At the DFT (r2SCAN) level, tetragonal Ir2GaB2 (space group I4/mmm) shows a N(EF) including spin-orbit coupling of 0.34 per eV per atom.

At the DFT (PBEsol) level, monoclinic MoIrNi (space group P21/m) (-1% biaxial strain in the (001) plane) shows a DOS within ~0.2 eV of EF of 0.742 states/eV per atom, a strain energy of 3.624 meV per atom and an avg. in-plane stress (+ = tension) of -4.453 GPa.

At the r2SCAN+D3(BJ) level, trigonal InSeBr (space group P3m1) (remark: doubtful) shows an average electron effective mass of 0.21 m₀.

At the r2SCAN+U level, trigonal MnPtSeO6 (space group P-31c) shows a crystallographic density Dx of 7.09 g/cm^3 and an E_hull (compound itself excluded from the hull) of 86 meV per atom.

According to r2SCAN+rVV10 with HSE06 band edges, Y2O3(110) [Ia-3]/PbS(110) [Fm-3m] has a VBM of Y2O3 relative to PbS of -2.32 eV and a CBM of Y2O3 relative to PbS of 2.91 eV.

At the r2SCAN+rVV10 level, cubic K3BiS3 (space group P213) shows an average volume per atom of 29 Å3/atom. When it is measured, the volume is 30.13 Å³/atom (298 K, diffraction).

According to r2SCAN+rVV10 with HSE06 band edges, a sulfur-on-selenium antisite in monoclinic As2SeS2 (space group P21/c) (in the growth that favours it most) has a defect formation energy with EF halfway between the VBM and CBM of 0.04 eV.

According to DD-RSH-CAM, a copper vacancy defect in tetragonal ordered CuIn0.5Al0.5Se2 (space group I-42m) has a (0/-) acceptor level above the valence band of 0.08 eV and a (0/-) acceptor level below the conduction band of 1.61 eV.

At the hybrid DFT (HSE06) level, a rhombohedral LuCuO2(01-15) slab (space group R-3m) (outermost layer half a plane of Cu, subsurface LuO2, from the bulk band edges) shows a surface electron affinity of 1.3 eV.

At the r2SCAN+rVV10 level, triclinic ordered GeSe0.875S0.125 (space group P-1) (at 600 K) shows a median velocity of phonons carrying heat along the best-conducting direction of 1.5 km/s and a median lifetime of the phonons responsible for heat conduction along the easiest heat-flow direction of 7.9 ps.

According to PBE+D3, monoclinic Pb7Bi4Se13 (space group C2/m) has an E_f of -0.5 eV atom⁻¹.

According to r2SCAN + spin-orbit coupling, orthorhombic CaTeO3 (space group Pnma) has a valence-band spin splitting of 0.00 meV, a valence-band spin-splitting coefficient α of 0.00 eV Å, a conduction-electron spin splitting of 0.00 meV and a conduction-band spin-splitting coefficient α of 0.00 eV Å.

According to MACE-MPA-0 (machine-learned potential), tetragonal Mn3Pt (space group P-4m2) (+1.5% biaxial strain in the (100) plane) (remark: doubtful) has a strain energy of 3.165 meV per atom and an avg. in-plane stress (+ = tension) of 2.351 GPa.

At the PBE0 level, the yttrium–yttrium complex (Y_Hf–Y_Hf) in polar orthorhombic HfO2 (space group Pca21) (remark: the host may rearrange around Y_Hf–Y_Hf(+1)) shows a (+/0) donor level above the valence band of 0.89 eV.

According to DFT (PBEsol), monoclinic SnSi4O9 (space group C2) has a lowest q = 0 optical phonon frequency ν_opt (minus sign if imaginary) of 72.55 cm^-1, an average high-frequency dielectric constant of 3.576 and an orientationally averaged refractive index in the long-wavelength limit of 1.891.

According to r2SCAN+rVV10, monoclinic Sn3TiTe8 (space group C2/m) has a DOS within ~0.4 eV of EF of 0.490 states/eV per atom.

According to DFT (r2SCAN), monoclinic Pd5Sb2Te2 (space group C2/m) has a resistivity × MFP, worst axis of 32.3 ×10⁻¹⁶ Ω m².

At the PET-OMat-S (machine-learned potential) level, cubic FeRhPdGa (space group F-43m) shows a lowest q = 0 optical phonon frequency ν_opt (minus sign if imaginary) of 128.2 cm^-1.

According to DFT (r2SCAN), SrAs2O6 (space group C2/c) has an electron effective mass at 3° from the normal to the bc plane of 0.62 m₀ and a conduction-band effective mass normal to that direction of 0.44 m₀.

According to r2SCAN+U, NiGe(BO3)2 (space group R-3) (at 600 K) has a lattice contribution to the thermal conductivity parallel to a of 11 W/m·K, a phonon thermal conductivity along b of 11 W/m·K and a lattice thermal conductivity κl in the c direction of 8.0 W/m·K.

According to r2SCAN shifted to the HSE06 gap, tetragonal RaPaO2N (space group P4/mmm) has a static index of refraction (electronic only) of 2.23, an electronic part of the relative permittivity (εel) of 4.97, a n at 589 nm of 2.30, a long-wavelength Δn of 0.280, an optical birefringence at 589 nm of 0.319 and an Abbe number of 24.

According to DFT (r2SCAN), triclinic Y4AgGa3 (space group P-1) has a calculated bandgap energy of 0.0 eV.

At the DFT (r2SCAN) level, trigonal W2Zn9Ga3 (space group P-3m1) (remark: metallic, and in good metals electrons carry most of the heat) shows a K/μ of 1.97, a longitudinal speed of sound of 4.81 km/s, a transverse elastic wave velocity vt of 2.65 km/s, a mean sound velocity vm of 2.95 km/s, a Debye temperature θD of 350 K and a theoretical minimum κL of 0.89 W/m·K.

According to DFT (r2SCAN), gamma-Ca2SiO4 (space group Pnma) has a 3p orbital population per Si atom (occupied states) of 0.9, a normalized first moment of the occupied Si 3p projected density of states about the VBM of -3.36 eV, a 2p orbital population per O atom (occupied states) of 5.3 and a normalized first moment of the occupied O 2p projected density of states about the VBM of -1.79 eV.

At the r2SCAN+rVV10 level, the Nb3Au(100) [Pm-3n]/Zr2Ni(101) [I4/mcm] interface shows a work of interfacial separation of 4.03 J/m2, a shortest nearest-neighbor distance across the interface of 2.44 Å and a contact potential difference (CPD) of 0.96 eV.

At the hybrid DFT (HSE06) level, orthorhombic K2EuWO4(PO4) (space group Ibca) shows a calculated direct gap Eg^dir of 3.54 eV.

According to G0W0@r2SCAN, Au4HgIn3 (space group Pmm2) has a G0W0 quasiparticle lifetime of electrons 2 eV above the Fermi level of 17.5 fs, an inelastic mean free path of electrons at 2 eV from one-shot GW of 22.1 nm, an inelastic mean free path of electrons at 5 eV from one-shot GW of 3.8 nm, a G0W0 quasiparticle lifetime of holes 2 eV below the Fermi level of 14.1 fs and a hole IMFP at 2 eV (G0W0) of 14.4 nm.

At the DFT (r2SCAN) level, orthorhombic SbO2F (space group Pnna) shows an energy above the convex hull of 132 meV per atom, an E_coh per atom of 3.87 eV atom⁻¹, a crystallographic density Dx of 5.10 g/cm^3 and a DFT+SOC formation energy of -1.587 eV atom⁻¹.

At the DFT (r2SCAN) level, hexagonal Fe3Zn4 (space group P63/m) shows a plasma frequency ωp of 3.19 eV, a root-mean-square Fermi velocity of 3.55 ×10⁵ m/s, an interconnect figure of merit ρλ of 18.5 ×10⁻¹⁶ Ω m², a plasma frequency along the direction where it is lowest of 2.03 eV, a plasma frequency along the direction where it is highest of 4.72 eV and a resistivity–mean free path product along the best axis of 8.62 ×10⁻¹⁶ Ω m².

According to r2SCAN+U, orthorhombic Mg3VO4 (space group Cmmm) (at 300 K) has a median mean free path of heat-carrying phonons of 53 nm, a median group velocity of heat-carrying phonons of 5.1 km/s and a median lifetime of the phonons responsible for heat conduction of 9.4 ps.

According to DFT (r2SCAN), ReTi/a-ZrO2 (remark: a learned potential made the glass) has a Φm of the separated electrode of 3.70 eV and a work of separation W_sep without relaxation of 3.92 J/m2.

According to r2SCAN with HSE06 band edges, Ti on Ta's site in AlTaO4 (space group C2/m) has a (0/-) acceptor level above the valence band of 1.31 eV and a (0/-) acceptor level below the conduction band of 4.44 eV.